## PICl6 (P-42_1m)
LDA results
calculated band gap: 1.97 eV

## HfMo3C2N2 (P3m1)
HSE06 results
calculated band gap: 0.00 eV

## Cd3Zn3O2Te4 (Cm)
PBEsol results
calculated band gap: 0.00 eV

## CaFe2(HPO4)(PO4)2 (P21/c)
HSE06 results
calculated band gap: 3.38 eV

## NiPdGe2 (Pmc2_1)
r2SCAN results
calculated band gap: 0.00 eV

## TiFe2Ni9 (P4/mmm)
HSE06 results
calculated band gap: 0.00 eV

## NbV6Mo2 (C2/m)
r2SCAN results
calculated band gap: 0.00 eV

## HfRhPb (Pnma), +1.5% axial strain in the [100] direction
N12 results
calculated band gap: 0.00 eV

## Sr3In2P4 (C2/c)
HSE06 results
calculated band gap: 1.82 eV

## CsGd(SeO4)2 (P-3)
HSE06 results
calculated band gap: 6.19 eV

## gamma-Li3PO4, (010) plane strained biaxially by +2%
PBEsol results
calculated band gap: 5.67 eV
experiment: unstrained Li3PO4 (Pnma): optical gap = 8.37 eV (single crystal, 78 K, optical absorption edge at K = 100 cm-1)

## Na2TlCrF8 (Cmmm)
HSE06 results
calculated band gap: 3.29 eV

## CrCoGe (P63/mmc)
PBEsol+DMFT results
calculated band gap: 0.00 eV

## ScBiS3 (R3c)
PBEsol results
calculated band gap: 1.52 eV

## α-Al2O3
MS2 results
calculated band gap: 6.74 eV
experiment: band gap = 8.8 eV (α, 300 K)

## Hf3NbN4 (P-6m2)
r²SCAN+SOC results
calculated band gap: 0.00 eV

## Fr4TiSe4 (I-42m)
HSE06 results
calculated band gap: 3.08 eV

## C16H22ORu (P-1)
r²SCAN+rVV10 results
calculated band gap: 3.63 eV

## Rh5Cu3 (Cmmm)
HSE06 results
calculated band gap: 0.00 eV

## 3C-SiC (F-43m), +0.5% biaxial strain in the (110) plane
rSCAN results
calculated band gap: 1.69 eV
experiment: unstrained SiC (3C, F-43m): band gap = 2.2 eV (298 K)

## cubic antiperovskite Ba3SnO
HSE06 results
calculated band gap: 0.00 eV

## Zr3Te (Pm-3n), in the unit cell of Ti3Te
HSE06 results
calculated band gap: 0.00 eV

## Ce2Ni7P4 (Pmn21)
r2SCAN results
calculated band gap: 0.00 eV

## In3Ga2Te5 (I4/mmm), (110) surface, 12.1 Å film
LDA results
calculated band gap: 0.00 eV

## LiSiBO4 (I-4)
HSE06 results
calculated band gap: 8.59 eV

## K2BaOs4O12 (R-3)
HSE06 results
calculated band gap: 2.12 eV

## YCo2SiAs (Fmm2)
HSE06 results
calculated band gap: 0.00 eV

## Cs2KTiF6 (Immm)
HSE06 results
calculated band gap: 3.26 eV

## AcScNpO6 (P-31c)
HSE06 results
calculated band gap: 3.86 eV

## MgGe0.25Si0.75N2 (Pna2_1), random solid solution
HSE06 results
calculated band gap: 5.18 eV

## Rb3Ba2PuO6 (C2/m)
r2SCAN results
calculated band gap: 1.34 eV

## Hg2GaTe3I (Cm)
DD-r²SCANH with spin-orbit coupling results
calculated band gap: 1.55 eV